Computed values

Compound; Space group; Case; Functional; Remark; Result; experimental value
SrLa2Cu6; P6/mmm; -; PET-OMAD-S (machine-learned potential); "doubtful: it relaxed to a cell whose proportions differ from the given one's by over 8%; without LO-TO splitting"; highest phonon wavenumber at q = 0 (without LO–TO splitting) 179 cm-1; -
monoclinic RbBe2Br5; C2, no. 5; -; r²SCAN+rVV10; -; "E_above_hull 0.0 meV/atom; cohesion energy 3.39 eV per atom; mass density 3.78 g/cm^3"; -
hexagonal CsNdO2; P63/mmc, no. 194; electron carriers; HSE; -; "thermopower at 600 K for a doping level of 1e+18 cm⁻³ -608 μV/K; thermopower at 600 K for a doping level of 1e+19 cm⁻³ -411 μV/K; thermopower at 600 K for a doping level of 1e+20 cm⁻³ -220 μV/K; thermopower at 600 K for a doping level of 1e+21 cm⁻³ -69 μV/K"; -
ZnBe2F6; C2/c; -; r²SCAN; -; calculated direct band gap 6.91 eV; -
rhombohedral Ga7P3As2Sb2; R3m, no. 160; +2.4% shear strain between [11-20] and [0001]; HSE; -; calculated E_gap 0.3 eV; -
FePd2O6; -; neutral Pd on the Fe site in a sheet, 36-atom cell; r²SCAN; doubtful: the cells may differ in a second way, such as a distortion that only some of them made, so their differences needn't come from the stated change; electron affinity χ 7.0 eV; -
orthorhombic YbPdIn2; Cmcm, no. 63; dilute Mn impurity; r²SCAN; "it replaces In; with a chemical potential of -0.42 eV for the replaced atom"; solution energy relative to the elemental solute 0.28 eV; -
MnP-type WP; Pnma; -1% biaxial strain in the (010) plane; r²SCAN; -; calculated E_gap 0.0 eV; unstrained WP (Pnma): band gap 0 eV (a metal, no gap)
tetragonal SrZn2GaSi; I4mm, no. 107; -; r²SCAN; -; "EFG V_zz (Sr) 2.31 ×10²¹ V/m²; electric field gradient asymmetry η at the strontium nucleus 0.00; absolute value of eQV_zz/h at the strontium nucleus 17.0 MHz; maximum strontium nuclear quadrupole resonance (NQR) frequency 2.83 MHz; EFG V_zz (Zn) -3.61 ×10²¹ V/m²; electric field gradient asymmetry η at the zinc nucleus 0.26"; -
Sr2LaGa11O20; Cm; -; r²SCAN; -; "m*_h,b 2.2 m_e; valence-band hole effective mass at an angle of 26° to the reciprocal axis c* 12 m_e; hole effective mass along a direction 10° from [10−1] 46 m_e"; -
orthorhombic Y3PdZn3; Imm2, no. 44; -; r²SCAN; -; "shear modulus 23.7 GPa; Young's modulus (Y) 64.0 GPa; Poisson's coefficient ν 0.35; mass density 6.12 g/cm^3; bulk modulus (K) 68.0 GPa; universal anisotropy index (5G_V/G_R + K_V/K_R − 6) 0.81"; -
tetragonal Ca2Mg2As2O; I4/mmm, no. 139; at 600 K; r²SCAN; -; "cutoff frequency for 50% of the phonon heat transport in 100 nm grains 100 cm-1; cutoff frequency for 90% of the phonon heat transport in 100 nm grains 203 cm-1"; -